Simulation summary

r²SCAN predicts that LaNi<sub>4</sub>In<sub>6</sub> (space group I-42m) has a 5s orbital population per In atom (occupied states) of 1.2, a mean energy of the filled indium 5s states measured from the Fermi level of -5.56 eV, a 5p orbital population per In atom (occupied states) of 2.1 and a mean energy of the filled indium 5p states measured from the Fermi level of -2.98 eV.
HSE gives antisite Lu on the Ge sublattice (Lu<sub>Ge</sub>) in Lu<sub>2</sub>Ge<sub>2</sub>O<sub>7</sub> (space group P-1) (Wyck. 2i, x/a = 0.23, y/b = 0.94, z/c = 0.35) an E(+/2+) - E<sub>VBM</sub> of 0.66 eV, an E<sub>CBM</sub> - E(+/2+) of 4.64 eV, an E(-/+) - E<sub>VBM</sub> of 1.50 eV and an E<sub>CBM</sub> - E(-/+) of 3.81 eV.
r²SCAN gives Li3RuCl8 (space group C222) a magnetization M of 0.0 μB/atom.
r2SCAN+rVV10 gives Ba<sub>6</sub>Te<sub>3</sub>SeS<sub>2</sub> (space group C2/m) (temp. 600 K) a grain-interior phonon thermal conductivity parallel to a at 100 nm grain size of 1.3 W/mK, a b-axis lattice thermal conductivity of a single 100 nm grain of 1.2 W/mK and a grain-interior phonon thermal conductivity parallel to c at 100 nm grain size of 1.4 W/mK.
r²SCAN gives La<sub>4</sub>PdO<sub>7</sub> (space group C2/m) (uniaxially strained by +0.5% along [001]) a theoretical band gap of 0.7 eV.
GGA-PBEsol gives NbRh<sub>7</sub> (space group Fm-3m) a lowest ω<sub>opt</sub>(Γ) (< 0 if imaginary) of 117.6 1/cm, an electron-phonon coupling constant λ of 0.404 and a 300 K electron mean free path of 7.036 nm.
DFT-LDA predicts that rock-salt CaO (space group Fm-3m) (uniaxially strained by -0.8% along [110]) (remark: without LO-TO splitting) has a highest optical phonon frequency at Γ of 299 1/cm. In the lab, unstrained CaO (Fm-3m) shows a highest zone-centre phonon of 295 cm⁻¹ (infrared dielectric response).
r2SCAN+U gives Zr<sub>2</sub>MoO<sub>6</sub> (space group P-1) a Pugh's ductility index (B/G) of 2.14, a longitudinal sound velocity v<sub>L</sub> of 7.83 km/s, a transverse wave speed c<sub>T</sub> of 4.20 km/s, an average sound velocity of 4.69 km/s, a Debye temperature (Θ<sub>D</sub>) of 622 K and a minimum lattice thermal conductivity of 1.8 W/mK.
GGA-PBEsol gives AgMgSbO4 (space group I-4) (remark: without LO-TO splitting) a highest optical phonon frequency at Γ of 732 1/cm.
r2SCAN+rVV10 with HSE06 band edges gives a Se monovacancy (V<sub>Se</sub>) in Sc<sub>3</sub>In<sub>3</sub>ZrSe<sub>8</sub> (space group R-3m) (18h position, fractional coordinates 0.17, 0.83, 0.57, optimal growth conditions for forming this defect) (remark: further charges may be stable) a formation energy (E<sub>F</sub> = E<sub>g</sub>/2) of 2.27 eV.
r²SCAN gives Hf<sub>2</sub>CoGe<sub>2</sub>(10-1) (space group C2/m) (spin-unpolarized) a surface energy σ of 1.9 J/m^2.
HSE predicts that σ-Ni<sub>2</sub>P<sub>2</sub>O<sub>7</sub> has an optical permittivity ε<sub>opt</sub> of 3.13, a real part of the refractive index of 1.77, a birefringence of 0.012, a below-gap reflectance of 0.077 and a clamped-ion polarisability of 11.4 Å³ per formula unit.
r²SCAN gives Mg<sub>2</sub>NiAu<sub>8</sub> (space group Immm) an Im ε<sub>inter</sub> at ħω = 3 eV of 8.2 and an Im ε<sub>inter</sub> at ħω = 5 eV of 4.7.
r2SCAN+rVV10 predicts that Ti (0001) (P6<sub>3</sub>/mmc) deposited on Ni<sub>3</sub>Sn<sub>4</sub> (100) (C2/m) has a minimum interfacial distance of 2.38 angstrom.
r²SCAN gives La<sub>2</sub>CrO<sub>6</sub>(310) (space group C2/c) (terminated by O over 4 O) a theoretical electronic band gap of the surface of 1.95 eV.
r2SCAN shifted to the HSE06 gap predicts that Na<sub>4</sub>In<sub>3</sub>RuO<sub>8</sub> (space group R-3m) has an index of refraction at 589 nm for light polarized perpendicular to the c-axis of 2.16 and a refractive index for 589 nm light polarised parallel to the c-axis of 1.89.
r²SCAN gives Sc<sub>8</sub>MgIr<sub>2</sub> (space group C2/m) a C44 of 35.3 GPa, a C55 of 23.3 GPa, a C66 of 36.8 GPa, a C15 of -1.6 GPa, a C25 of -3.5 GPa and a C35 of 8.6 GPa.
r2SCAN+rVV10 predicts that NiMnFeSe3 (space group P21/m) has a 4p orbital population per Se atom (occupied states) of 4.6 and a mean energy of the filled selenium 4p states measured from the Fermi level of -3.55 eV.
HSE06 with spin–orbit coupling gives electrons in tetragonal Ruddlesden-Popper Sr3Hf2O7 (space group I4/mmm) a highest power factor normalised by the relaxation time at 600 K with a Seebeck coefficient of magnitude no less than 100 microvolts per K of 12 ×10¹⁰ W/(m K² s) and a highest power factor normalised by the relaxation time at 900 K with a Seebeck coefficient of magnitude no less than 100 microvolts per K of 26 ×10¹⁰ W/(m K² s).
r2SCAN+U predicts that Pb<sub>2</sub>VOF<sub>6</sub> (space group C2/c) has an effective mass of electrons at an angle of 13° to the normal of the ab plane of 5.4 mₑ, an effective mass of electrons along the crystallographic b axis of 11 mₑ and an effective mass m<sub>n</sub>* for electrons 13° away from the a axis of 12 mₑ.
HSE predicts that Rb<sub>3</sub>Rh<sub>2</sub>H<sub>9</sub> (space group P6<sub>3</sub>/mmc) has a theoretical lowest direct bandgap of 3.59 eV and a theoretical E<sub>g</sub>^SOC of 3.56 eV.
r²SCAN predicts that SrLa<sub>2</sub>Ir (space group R-3m) has a worst-axis resistivity scaling figure of merit ρ<sub>0</sub> × λ of 28.5 ×10⁻¹⁶ Ω m² and a degree of spin polarization of the current of 17 %.
r²SCAN predicts that Ba<sub>2</sub>Lu<sub>2</sub>O<sub>5</sub> (space group P4/mmm) (remark: without LO-TO splitting) has a highest optical phonon frequency at Γ of 724 1/cm.
PBEsol+DMFT gives cubic Heusler Mn<sub>3</sub>Ga (remark: not the ground state) a largest local d moment surviving at long times in the paramagnet of 3.021 μB and a maximum equal-time d-shell moment of 3.328 μB.
r2SCAN+rVV10 predicts that RhBi<sub>3</sub>Te (space group P2<sub>1</sub>/m) has a ΔE<sub>f</sub> of -0.2 eV atom⁻¹.
HSE predicts that LiBGeS4 (space group I-4) (I-4 order with 78% unlike pairs) (remark: doubtful: it includes the strain energy of another functional's geometry) has an energy measured from that of the I-4 ordering with an unlike-pair fraction of 100% of 35.86 meV per atom.
perturbation theory (r2SCAN) gives BaZn<sub>2</sub>Si<sub>2</sub>O<sub>7</sub> (space group Cmcm) a high-frequency dielectric constant ε<sub>∞</sub> used in the AMSET calculation of 2.9.
r2SCAN with HSE06 band edges gives Te vacancy in Cu10Te4S13 (space group Cm) (site 2a at 0.7 0 0.47) (remark: further charges may be stable) a ZPL of the conduction-band-to-defect transition (initial charge state +1) of 0.70 eV, a Franck–Condon shift for electron capture at charge +1 of 0.09 eV, a peak emission energy E<sub>em</sub> for electron capture at charge +1 (if radiative) of 0.61 eV and a FWHM at room temperature of the luminescence from electron capture by a centre of charge +1 of 0.16 eV.
r2SCAN+rVV10 gives Pm-3m NdHg(100) on Ia-3 Mg3P2(100) a minimum interfacial distance of 2.75 angstrom and a dipole potential step across the interface of -0.700 eV.
PET-MAD-S 1.6+D3(BJ) (machine-learned potential) predicts that Mg<sub>3</sub>V<sub>2</sub>O<sub>8</sub> (space group Cmce) (+1% isotropic strain within the (001) plane) has an atomic volume of 11 A^3/atom.
HSE gives C15H10AgN5O4 (space group No. 4) a theoretical lowest direct bandgap of 3.47 eV and a theoretical E<sub>g</sub>^SOC of 3.34 eV.
r²SCAN predicts that Mg5Rh (space group C2/m) has a C<sub>abs</sub>/V of a small sphere in water (400–700 nm) of 13 μm²/μm³ and a C<sub>abs</sub>/V of a small sphere in water (700–1350 nm) of 4.7 μm²/μm³.